Calculated properties

r2SCAN meta-GGA predicts that Mn4CuAu (P4/mmm) has a volume of 14.5 Å³/atom. DFT (PBE) gives rock-salt silver iodide a volume of 29.3 Å³/atom. Experiment gives AgI (P6mm) a volume of 34.45 Å³/atom (diffraction). DFT (PBEsol) predicts that TiRh3 (#221) has a volume of 13.7 Å³/atom. Measurements on it find a volume of 13.96 Å³/atom (diffraction). r2SCANh gives Mg4TiSiO8 (P21/m) a volume of 10.7 Å³/atom. r2SCAN+U gives KFeGeO4 (#173) a volume of 16.4 Å³/atom. r2SCAN+D4 predicts that SbCH2Cl3 (#11) has a volume of 20.4 Å³/atom. r2SCAN+rVV10 gives anti-ReO3-type sodium nitride a volume of 25.9 Å³/atom. Experimentally, it has a volume of 26.37 Å³/atom (293 K, diffraction). r2SCAN meta-GGA gives MnCo4Ga2Al (#139) a volume of 11.5 Å³/atom. rigid-ion Morse (force field) predicts that lithium metasilicate (#36) has a volume of 10.0 Å³/atom. As measured, it has a volume of 9.84 Å³/atom (diffraction). DFT (PBE) gives ordered Sn0.25Si0.75 (#156) a volume of 23.9 Å³/atom. r2SCAN meta-GGA predicts that double perovskite La2MgRuO6 has a volume of 12.3 Å³/atom. PBE+U gives calcium ferrate(IV) (#62) a volume of 11.1 Å³/atom. r2SCAN meta-GGA predicts that chromium trioxide (#40) has a volume of 14.7 Å³/atom. Experimentally, CrO3 (Ama2) has a volume of 14.71 Å³/atom (diffraction). DFT (PBEsol) gives face-centered cubic gold a volume of 17.0 Å³/atom. Measurements on it find a volume of 16.96 Å³/atom (diffraction). PET-MAD-S 1.6 (machine-learned potential) gives B2 MgLa (Pm-3m) a volume of 31.6 Å³/atom. In experiments on it, the volume is 31.05 Å³/atom (diffraction). r2SCAN+D4 predicts that germanium telluride (#194) has a volume of 26.6 Å³/atom. Experimentally, GeTe (Fm-3m) has a volume of 27.16 Å³/atom (diffraction). r2SCAN+rVV10 gives Tl2I4O3 (#2) a volume of 28.4 Å³/atom. PET-OMat-S+D3(BJ) (machine-learned potential) gives ordered CdS0.5Se0.5 (#156) a volume of 26.9 Å³/atom. DFT (PBEsol) predicts that AgRu3 (#139) has a volume of 14.0 Å³/atom. PBE+D3(BJ) gives rock-salt magnesium oxide (-1.5% biaxial strain in the (001) plane) a volume of 9.1 Å³/atom. In experiments on unstrained MgO (Fm-3m), the volume is 9.34 Å³/atom (300 K, diffraction). DFT (PBEsol) predicts that hcp lithium (#194) (-3% uniaxial strain along [0001]) has a volume of 20.0 Å³/atom. In experiments on unstrained Li (P63/mmc), the volume is 21.34 Å³/atom (78 K, diffraction). r2SCAN+rVV10 predicts that LiCoMoCl6 (#34) has a volume of 21.3 Å³/atom. r2SCAN+rVV10 predicts that TlHfSe2 (#166) has a volume of 26.0 Å³/atom. r2SCAN meta-GGA gives TiTc5 (#189) a volume of 14.5 Å³/atom. DFT (PBEsol) gives fcc Ir (Fm-3m) (at 7.5 GPa) a volume of 13.8 Å³/atom. Measurements on Ir (Fm-3m) at ambient pressure find a volume of 14.15 Å³/atom (diffraction). r2SCAN meta-GGA predicts that CsV2OS2 (P4/mmm) has a volume of 19.9 Å³/atom. r2SCAN+rVV10 predicts that BaTm2Se4 (#62) has a volume of 27.7 Å³/atom. As measured, BaTm2Se4 (Pnma) has a volume of 27.75 Å³/atom (110 K, diffraction). r2SCAN+rVV10 gives Mg2ZnS3 (#164) a volume of 17.0 Å³/atom. r2SCAN+rVV10 predicts that BaTl2Se (P4/mmm) (no spin) has a volume of 32.5 Å³/atom. MACE-MPA-0 (machine-learned potential) gives TiNbC (#160) a volume of 13.7 Å³/atom. DFT (PBE) gives Ti6RhIr (#148) a volume of 15.8 Å³/atom. r2SCAN+U predicts that chromium(II) chloride (#58) has a volume of 23.5 Å³/atom. In experiments on it, the volume is 23.00 Å³/atom (diffraction).